Calculated properties

crystal & symmetry & case & experimental value & theory & remark & result \\
\hline
normal spinel MgAl2O4 & - & uniaxially strained by -1% along [001] & unstrained MgAl2O4 (spinel, Fd-3m): thermal conductivity = 15 W/(m K) (single crystal, 298 K), thermal conductivity = 14.6 W/(m K) (300 K) & PET-OMAD-S (machine-learned potential) & - & orientation-averaged phonon thermal conductivity at 300 K 30.48 W m⁻¹ K⁻¹; κL perpendicular to c at 300 K 30.30 W m⁻¹ K⁻¹; lattice thermal conductivity κL along c at 300 K 30.85 W m⁻¹ K⁻¹; directionally averaged lattice thermal conductivity at 300 K without isotope scattering 30.85 W m⁻¹ K⁻¹ \\
Al4AsSb3 & P-4m2 & - & - & PET-MAD-S 1.6 (machine-learned potential) & doubtful & orientation-averaged phonon thermal conductivity at 300 K 34.05 W m⁻¹ K⁻¹; κL perpendicular to c at 300 K 36.59 W m⁻¹ K⁻¹; lattice thermal conductivity κL along c at 300 K 28.98 W m⁻¹ K⁻¹; directionally averaged lattice thermal conductivity at 300 K without isotope scattering 34.79 W m⁻¹ K⁻¹ \\
galena (PbS) & Fm-3m & NaCl-type starting structure & thermal conductivity = 2.3 W/(m K) (300 K) & DFT-PBEsol & - & orientation-averaged phonon thermal conductivity at 300 K 2.037 W m⁻¹ K⁻¹; directionally averaged lattice thermal conductivity at 300 K without isotope scattering 2.039 W m⁻¹ K⁻¹ \\
zinc-blende CdSe & F-43m & - & CdSe (P63mc): thermal conductivity = 0.063 W/(cm K) (300 K) & PET-OMAD-S (machine-learned potential) & - & orientation-averaged phonon thermal conductivity at 300 K 9.108 W m⁻¹ K⁻¹; directionally averaged lattice thermal conductivity at 300 K without isotope scattering 9.421 W m⁻¹ K⁻¹ \\
BeCdZnTe3 & P3m1 & - & - & PET-OMAD-S (machine-learned potential) & doubtful & orientation-averaged phonon thermal conductivity at 300 K 5.195 W m⁻¹ K⁻¹; κL perpendicular to c at 300 K 6.185 W m⁻¹ K⁻¹; lattice thermal conductivity κL along c at 300 K 3.213 W m⁻¹ K⁻¹; directionally averaged lattice thermal conductivity at 300 K without isotope scattering 5.356 W m⁻¹ K⁻¹ \\
2H-AgInO2 & - & - & - & PET-OMat-S+D3(BJ) (machine-learned potential) & - & orientation-averaged phonon thermal conductivity at 300 K 16.03 W m⁻¹ K⁻¹; κL perpendicular to c at 300 K 16.41 W m⁻¹ K⁻¹; lattice thermal conductivity κL along c at 300 K 15.26 W m⁻¹ K⁻¹; directionally averaged lattice thermal conductivity at 300 K without isotope scattering 16.10 W m⁻¹ K⁻¹ \\
zinc-blende SiGe & - & - & - & PET-OMat-S (machine-learned potential) & - & orientation-averaged phonon thermal conductivity at 300 K 114.8 W m⁻¹ K⁻¹; directionally averaged lattice thermal conductivity at 300 K without isotope scattering 160.6 W m⁻¹ K⁻¹ \\
wurtzite CdS & P6_3mc & pressurized to 2 GPa & CdS (P63mc) at ambient pressure: thermal conductivity = 15.9 W/(m K) (287 K); CdS (greenockite, P63mc) at ambient pressure: thermal conductivity = 14 W/(m K) (in the basal plane); CdS (wurtzite, P63mc) at ambient pressure: thermal conductivity = 0.2 W/(cm K), or 20 W/(m K) (along c) & PET-OMat-S (machine-learned potential) & - & orientation-averaged phonon thermal conductivity at 300 K 13.09 W m⁻¹ K⁻¹; κL perpendicular to c at 300 K 12.39 W m⁻¹ K⁻¹; lattice thermal conductivity κL along c at 300 K 14.47 W m⁻¹ K⁻¹; directionally averaged lattice thermal conductivity at 300 K without isotope scattering 13.77 W m⁻¹ K⁻¹ \\
zinc-blende ZnS & F-43m & - & thermal conductivity = 26.4 W/(m K) (zincblende, 273 K, natural mineral) & DFT-PBEsol & - & orientation-averaged phonon thermal conductivity at 300 K 40.26 W m⁻¹ K⁻¹; directionally averaged lattice thermal conductivity at 300 K without isotope scattering 46.56 W m⁻¹ K⁻¹ \\
In2AlN3 & P-3m1 & sheared by +4.5% between the [0001] and [11-20] axes & - & PET-OMAD-S+D3(BJ) (machine-learned potential) & - & orientation-averaged phonon thermal conductivity at 300 K 8.874 W m⁻¹ K⁻¹; κL perpendicular to c at 300 K 9.121 W m⁻¹ K⁻¹; lattice thermal conductivity κL along c at 300 K 8.382 W m⁻¹ K⁻¹; directionally averaged lattice thermal conductivity at 300 K without isotope scattering 8.881 W m⁻¹ K⁻¹ \\
InP & - & - & thermal conductivity = 68 W/(m K) (300 K, handbook value) & DFT-PBEsol & - & orientation-averaged phonon thermal conductivity at 300 K 62.07 W m⁻¹ K⁻¹; directionally averaged lattice thermal conductivity at 300 K without isotope scattering 62.71 W m⁻¹ K⁻¹ \\
LiF & - & - & thermal conductivity = 0.1 W/(cm K) (273 K, lattice part, isotopically pure 7Li) & PET-MAD-S 1.6 (machine-learned potential) & - & orientation-averaged phonon thermal conductivity at 300 K 14.23 W m⁻¹ K⁻¹; directionally averaged lattice thermal conductivity at 300 K without isotope scattering 14.32 W m⁻¹ K⁻¹ \\
zinc-blende SiC & - & pressurized to 3 GPa & SiC (β (cubic, 3C), F-43m) at ambient pressure: thermal conductivity = 5 W/(cm K) & PET-OMat-S (machine-learned potential) & - & orientation-averaged phonon thermal conductivity at 300 K 463.1 W m⁻¹ K⁻¹; directionally averaged lattice thermal conductivity at 300 K without isotope scattering 542.9 W m⁻¹ K⁻¹ \\
rock-salt MgS & Fm-3m & at 15 GPa & - & DFT-PBEsol & - & orientation-averaged phonon thermal conductivity at 300 K 54.43 W m⁻¹ K⁻¹; directionally averaged lattice thermal conductivity at 300 K without isotope scattering 58.47 W m⁻¹ K⁻¹ \\
CdTe & - & +0.75% equibiaxial strain in (111) & unstrained CdTe (F-43m): thermal conductivity = 6.3 W/(m K), thermal conductivity = 0.06 W/(cm K) (300 K); unstrained CdTe (zincblende, F-43m): thermal conductivity = 0.06 W/(cm K) & PET-OMat-S+D3(BJ) (machine-learned potential) & - & orientation-averaged phonon thermal conductivity at 300 K 5.503 W m⁻¹ K⁻¹; κL perpendicular to c at 300 K 5.566 W m⁻¹ K⁻¹; lattice thermal conductivity κL along c at 300 K 5.378 W m⁻¹ K⁻¹; directionally averaged lattice thermal conductivity at 300 K without isotope scattering 5.628 W m⁻¹ K⁻¹ \\
Zn2SeTe & P-4m2 & pressurized to 6 GPa & - & PET-MAD-S 1.6 (machine-learned potential) & - & orientation-averaged phonon thermal conductivity at 300 K 16.97 W m⁻¹ K⁻¹; κL perpendicular to c at 300 K 17.37 W m⁻¹ K⁻¹; lattice thermal conductivity κL along c at 300 K 16.18 W m⁻¹ K⁻¹; directionally averaged lattice thermal conductivity at 300 K without isotope scattering 17.96 W m⁻¹ K⁻¹ \\